Calculated properties

Calculations on Zn₂Hg₂S₃Se (space group P3m1) with GGA-PBE yield a cell volume per atom of 24.3 Å³ per atom. Calculations on LaCN₂F (space group Cmcm) with HSE yield a cell volume per atom of 13.2 Å³ per atom. With r²SCAN+rVV10, we obtain for CuAu-ordered GaInSb₂ a cell volume per atom of 31.6 Å³ per atom. Calculations on intermetallic LiMgGa (space group P6̄2m) with r²SCAN yield a cell volume per atom of 17.7 Å³ per atom. With r²SCAN, we obtain for intermetallic PdCuAu₂ (space group P4/nmm) a cell volume per atom of 15.6 Å³ per atom. Calculations on RbNaN₂O₆ (space group R3m) with r²SCAN yield a cell volume per atom of 15.0 Å³ per atom. Calculations on CdZn₂S₃ (cadmium zinc sulfide) (space group I4̄m2) with GGA-PBEsol yield a cell volume per atom of 21.0 Å³ per atom. Calculations on VBr₂ (vanadium bromide) (space group P3̄m1) with r²SCAN+rVV10 yield a cell volume per atom of 25.1 Å³ per atom. Calculations on CaZn₂P₂ (calcium zinc phosphide) (space group P3̄m1) (uniaxially strained by -1% along [0001]) with RPBE+D3 yield a cell volume per atom of 19.1 Å³ per atom. Experiment gives unstrained CaZn2P2 (P-3m1) a volume of 19.31 Å³/atom (diffraction). With PET-OMAD-S (machine-learned potential), we obtain for Mg2Si (space group Fm-3m) a cell volume per atom of 21.1 Å³ per atom. Experimentally, Mg2Si (Fm-3m) has a volume of 21.22 Å³/atom (diffraction). Calculations on ScCl₃ (scandium chloride) (space group R3̄) with r²SCAN+D4 yield a cell volume per atom of 26.1 Å³ per atom. Experiment gives it a volume of 26.11 Å³/atom (293 K, diffraction). Calculations on ZrIrH (space group Cmcm) with r²SCAN yield a cell volume per atom of 13.1 Å³ per atom. With GGA-PBE, we obtain for B4 ZnO (4 GPa) a cell volume per atom of 12.0 Å³ per atom. In experiments on ZnO (P63mc) at ambient pressure, the volume is 11.90 Å³/atom (298 K, diffraction). Calculations on La₄NiMn₃O₁₂ (lanthanum nickel manganese oxide) (space group P1̄) with r²SCAN+rVV10 yield a cell volume per atom of 11.6 Å³ per atom. Calculations on Mn2GeSe4 (space group P-42m) with r²SCAN yield a cell volume per atom of 25.7 Å³ per atom. Experiment gives Mn2GeSe4 (Pnma) a volume of 23.35 Å³/atom (diffraction). Calculations on GaBa₂SbO₆ (space group Fm3̄m) with r²SCAN yield a cell volume per atom of 13.1 Å³ per atom. With GGA-PBEsol, we obtain for lonsdaleite Si (8 GPa) a cell volume per atom of 18.6 Å³ per atom. In the lab, Si (Fd-3m) at ambient pressure shows a volume of 20.02 Å³/atom (diffraction). Calculations on CsClO₃ (space group R3m) with r²SCAN yield a cell volume per atom of 19.6 Å³ per atom. When CsClO3 (R3m) is measured, the volume is 19.67 Å³/atom (298 K, diffraction). Calculations on wurtzite MgSe with GGA-PBEsol yield a cell volume per atom of 26.1 Å³ per atom. With r²SCAN, we obtain for Na₃BO₃ (space group Pmmn) a cell volume per atom of 12.0 Å³ per atom. As measured, Na3BO3 (P21/c) has a volume of 12.18 Å³/atom (diffraction). Calculations on GaAuSeTe (space group P3m1) (2 GPa) with SevenNet-0 (machine-learned potential) yield a cell volume per atom of 27.6 Å³ per atom. Calculations on Co₃NiH₂ (cobalt nickel hydride) (space group P3̄m1) with r²SCAN+rVV10 yield a cell volume per atom of 7.7 Å³ per atom. Calculations on NaSn2IrS6 (space group C2/m) with GGA-PBE yield a cell volume per atom of 24.9 Å³ per atom. Calculations on C₂N₄TeS (space group Cm) with r²SCAN+D4 yield a cell volume per atom of 15.8 Å³ per atom.